The ionization potential is 762 kJ/mol for iron, 581 kJ/mol for plutonium, 524 kJ/mol for lutetium, 496 kJ/mol for sodium, 528 kJ/mol for praseodymium and 801 kJ/mol for boron.